Calculated properties

Hg2PtI6 (#2)
functional: HSE06
computed bandgap: 2.04 eV

RbTl2AlF6 (#71)
functional: HSE06
computed bandgap: 5.80 eV

rock-salt zirconium carbide
functional: LAK
near-Fermi-level density of states (DOS, window half-width ≈ 0.4 eV): 0.125 states/eV per atom

2H-silicon, ε_[11-20] = +0.8%, uniaxial
functional: GFN1-xTB (tight binding)
V/N: 22.1 A^3/atom
experimental value: unstrained Si (Fd-3m): volume 20.02 Å³/atom (diffraction)